First-principles data

At the r²SCAN with HSE06 band edges level, F on the O site in orthorhombic InPrO3 in Pnma (site 4c at 0.45 0.25 0.62) (remark: 4f levels left out) shows a (+1/0) CTL above the VBM of 4.19 eV and a (+1/0) CTL below the CBM of 0.01 eV.
At the r²SCAN level, tetragonal Ga2Au5Ca2 in P4/mmm shows a N_3d(EF) of Ca in states/(eV·Ca atom) of 0.28, a N_5d(EF) of Au in states/(eV·Au atom) of 0.065, a N_4s(EF) of Ga in states/(eV·Ga atom) of 0.065 and a N_4p(EF) of Ga in states/(eV·Ga atom) of 0.40.
According to r²SCAN with HSE06 band edges, Al on the Si site in monoclinic Ca6K2Si4O15 in P2/c (site 4g at 0.22 0.21 0.24) has a (0/-1) CTL above the VBM of 1.29 eV and a (0/-1) CTL below the CBM of 5.37 eV.
According to r²SCAN, hexagonal Mn3ScGe2 in P63/mmc has a V/N of 16 Å^3/atom.
At the r²SCAN level, tetragonal ZnWTi2 in P4/mmm shows a reflectivity at 450 nm of 58 %, a reflectivity at 550 nm of 57 %, a reflectivity at 633 nm of 56 % and a reflectivity at 650 nm of 56 %.
According to r²SCAN, cubic PtFe4Ti in F-43m has a local magnetic moment on Ti of -1.01 Bohr magnetons, a local magnetic moment on Fe of 2.67 Bohr magnetons and a local magnetic moment on Pt of 0.37 Bohr magnetons.
At the r²SCAN+U+rVV10 shifted to the HSE06 gap level, monoclinic Fe2TlRbCl8 in C2/m shows a static refractive index n(0) of 1.79, an optical dielectric constant of 3.19, an optical constant n at 589 nm of 1.85, a double refraction at long wavelengths of 0.057, a birefringence (λ = 589 nm) of 0.068 and a reciprocal dispersive power of 14.
According to PBEsol, BaPbMo2O8 in I-4 has a V/N of 16 Å^3/atom.
According to r²SCAN+rVV10, triclinic Cu3As2O8 in P-1 has a V/N of 12 Å^3/atom. Experimentally, Cu3As2O8 (P21/c) has a volume of 11.85 Å³/atom (diffraction).
According to r²SCAN, orthorhombic Co5Mn in Cmmm has a fractional change in magnetic moment per fractional change in volume of 0.52 and an incompressibility K of 178 GPa.
At the r²SCAN level, hexagonal AlNi2Y in P63/mmc shows a real part of the dielectric constant at a wavelength of 633 nm of -2.2 and a dielectric loss factor ε″ at 633 nm wavelength of 15.
At the r²SCAN+rVV10 level, Au(001) on GaPO4(01−12) (berlinite structure) shows an interfacial spacing d of 2.05 Å.